Simulation summary

DFT-PBEsol run on GaN, ε_biax = -3% in the (0001) plane finished: average volume per atom = 10.9 Å³ per atom; vs experimental value: unstrained GaN (P63mc): volume 11.52 Å³/atom (diffraction)